DFT results

Calculations on RbSb₂F₁₁ (P-1, No. 2) with HSE yield a calculated band gap of 6.9 eV.
With HSE, we obtain for Al₂SeS₄ (I4/m, No. 87) a calculated band gap of 2.9 eV.
With r²SCAN, we obtain for Cs₄Ni₃IrO₈ (C2/m, No. 12) a calculated band gap of 0.2 eV.
With HSE, we obtain for Mg₄Mn₂TiO₈ (I4/mmm, No. 139) a calculated band gap of 3.2 eV.
Calculations on a 2D sheet of VSnS₄ (P2/m, No. 10) (1 layer thick) with vdW-DF-cx yield a calculated band gap of 0.0 eV.
With r²SCAN, we obtain for Pb₃Zr₂O₇ (I4/mmm, No. 139) (pressure: 6 GPa) a calculated band gap of 2.5 eV.
Calculations on Hg₂SbF₇ (C2/m, No. 12) with r²SCAN+D4 yield a calculated band gap of 2.0 eV.
With HSE, we obtain for La₂HfSe₅ (Pnma, No. 62) a calculated band gap of 1.4 eV.
Calculations on In₄GaAlP₆ (Pm, No. 6) (uniaxial strain ε = +3% along [100]) with RPBE yield a calculated band gap of 0.8 eV.
With HSE, we obtain for Ba₂TiO₃(TeO₃) (R3m, No. 160) a calculated band gap of 3.6 eV.
With GW (G0W0 from PBE), we obtain for rock-salt CaO (Fm-3m) (at 5 GPa) a calculated band gap of 5.9 eV. In the lab, CaO (Fm-3m) at ambient pressure shows a band gap of 6.9 eV (direct, from optical data).
With LDA, we obtain for boron nitride (P-6m2, No. 187) ((0001) plane strained biaxially by -3%) a calculated band gap of 4.4 eV. Experiment gives unstrained BN (P-6m2) an optical gap of 6.04 eV (deep-UV cryogenic micro-photoluminescence of the exciton).
With r²SCAN, we obtain for germanium (P4₃2₁2, No. 96) a calculated band gap of 0.7 eV.
Calculations on Cs₂TlBiBr₆ (Fm-3m, No. 225) with HSE yield a calculated band gap of 1.9 eV.
With HSE, we obtain for Li₂PtI₆ (R-3, No. 148) a calculated band gap of 1.7 eV.
Calculations on Y₅Pt₄ (Pnma, No. 62) with r²SCAN yield a calculated band gap of 0.0 eV.
Calculations on TbBiTe₃ (R-3m, No. 166) with HSE (remark: 4f levels left out) yield a calculated band gap of 1.0 eV.
With HSE, we obtain for KTiO₂F perovskite (P4/mmm, No. 123) a calculated band gap of 2.4 eV.
Calculations on KLa₃GeS₃ (R3m, No. 160) with HSE yield a calculated band gap of 0.2 eV.
Calculations on GaAlN₂ (R3m, No. 160) (pressure: 4.5 GPa) with HSE06@PBE yield a calculated band gap of 4.2 eV.
With HSE, we obtain for α-dilithium oxide (pressure: 2 GPa) a calculated band gap of 6.7 eV. In experiments on Li2O (Fm-3m) at ambient pressure, the band gap is 8.0 eV (single crystal).
With GW (G0W0 from PBE), we obtain for zinc-blende BP (F-43m) (+2.4% biaxial strain in the (001) plane, other dimensions held) a calculated band gap of 1.6 eV. Experimentally, unstrained BP (adamantine, F-43m) has a band gap of 2.0 eV (300 K).
With r²SCAN, we obtain for ZnMn₂N₂ (P6₃/mmc, No. 194) a calculated band gap of 0.8 eV.
With HSE, we obtain for cubic BaF2 (Fm-3m) (at 10 GPa) a calculated band gap of 9.4 eV. Experiment gives BaF2 (Fm-3m) at ambient pressure a band gap of 10.6 eV (probably a direct gap, at 298 K, by two-photon absorption).
With evGW0, we obtain for ZnTe (F-43m) a calculated band gap of 2.5 eV. Experiment gives it a band gap of 2.26 eV (298 K).
With HSE06@PBE, we obtain for AlBP2 (R3m) a calculated band gap of 1.2 eV.
Calculations on LiBeP (P4/nmm, No. 129) with GW (G0W0 from PBE) yield a calculated band gap of 2.0 eV.
Calculations on SnHf5N8 (R-3m) with HSE06@PBE yield a calculated band gap of 2.6 eV.
With GGA-PBEsol, we obtain for NbMo (P4/nmm, No. 129) (4/4 superlattice) a calculated band gap of 0.0 eV.
With HSEsol, we obtain for LiSiP (Cmcm, No. 63) a calculated band gap of 0.0 eV.
With HSE, we obtain for KNbS₂ (P6₃/mmc, No. 194) a calculated band gap of 1.4 eV.
With GLLB-SC, we obtain for Ga₃AlP₄ (P-4m2, No. 115) a calculated band gap of 2.6 eV.